Computed values

| Crystal | Space group | Case | Method | Remark | Result | observed |
|---|---|---|---|---|---|---|
| C8H7Br2NO | P21/c | - | r2SCAN+rVV10 | - | ΔHf -0.1 eV per atom | - |
| SrCaIr3Rh | R-3m | - | DFT (r2SCAN) | - | ΔHf -0.4 eV per atom | - |
| Ag2Cu2TiS4 | I-42m | - | DFT (r2SCAN) | signs depend on the cell's orientation | second-order non-linear optical coefficient d14 41.9 pm/V | - |
| zircon-type DyVO4 | - | - | DFT (r2SCAN) | - | n-type DOS effective mass 1.2 m0; conduction band effective density of states Nc at 300 K 3.3e+19 cm⁻³; energy separation to the next conduction band 0.61 eV; hole eff. mass 4.2 m0; density of states effective mass of holes 6.3 m0; Nv at 300 K 4e+20 cm⁻³ | - |
| Y6NbSe12 | R-3 | - | revTPSS | doubtful: it includes the strain energy of another functional's geometry | ΔHf -1.6 eV per atom | - |
| MnPt5 | C2/m | - | DFT (r2SCAN) | - | density of states at the Fermi energy including spin-orbit interaction 1.03 per eV per atom; SOC-corrected cohesive energy 5.13 eV per atom | - |
| GdFeO3-type BaZrS3 | - | at the r2SCAN+rVV10 geometry | CAM-B3LYP | - | calculated minimum direct energy gap 4.40 eV | band gap = 1.73 eV (perovskite, direct, UV-Vis and photoluminescence) |
| RuIr2 | Immm | - | DFT (r2SCAN) | - | reflectivity for light of wavelength 450 nm 75 %; reflectivity for light of wavelength 550 nm 75 %; reflectivity for light of wavelength 633 nm 76 %; reflectivity for light of wavelength 650 nm 76 % | - |
| Fe3Rh | Immm | - | DFT (r2SCAN) | - | width of the hyperbolic frequency range 0.00 eV; mean ε2 over 800–2500 nm (interband only, no Drude term) 32 | - |
| SrAlGeH | P3m1 | under biaxial strain of +1% in the (10-10) plane | SevenNet-0 (machine-learned potential) | without LO-TO splitting | ω_max(Γ) 993 cm^-1 | unstrained SrAlGeH (P3m1): highest zone-centre phonon = 1220 cm⁻¹ (powder, FT-IR absorption in a KBr pellet) |
| Th2CoC | Cmcm | - | DFT (r2SCAN) | - | resistivity × MFP, worst axis 103 ×10⁻¹⁶ Ω m² | - |
| monoclinic BiO2(100) contacted by tetragonal TiGa3(112) | - | - | r2SCAN+rVV10 with HSE06 band edges | this method failed a lab check: a barrier's change between two metals on one substrate | ΦBn 1.51 eV; ΦBp 0.80 eV | - |
| PtVO4 | I41md | - | DFT (r2SCAN) | - | hole effective mass mh* in the (001) plane 2.7 m0; hole mass parallel to the c-axis 3.5 m0 | - |
| LaAg2MnCl8 | P-1 | - | r2SCAN+U+rVV10 | - | electric field gradient Vzz at Ag -6.34 ×10²¹ V/m²; ηQ(Ag) 0.74; electric field gradient Vzz at La 13.7 ×10²¹ V/m²; ηQ(La) 0.20; absolute value of the nuclear quadrupole coupling constant of lanthanum 68.3 MHz; max. NQR freq. (La) 14.6 MHz | - |
| CuHg2InTe4 | Cm | +3.6% biaxial (010) strain at constant perpendicular cell length | MACE-MPA-0 (machine-learned potential) | without LO-TO splitting | ω_max(Γ) 139 cm^-1 | - |
| Cd2ZnSe2Te | Cm | - | Stillinger-Weber (force field) | - | atomic volume 28 Å³/atom | - |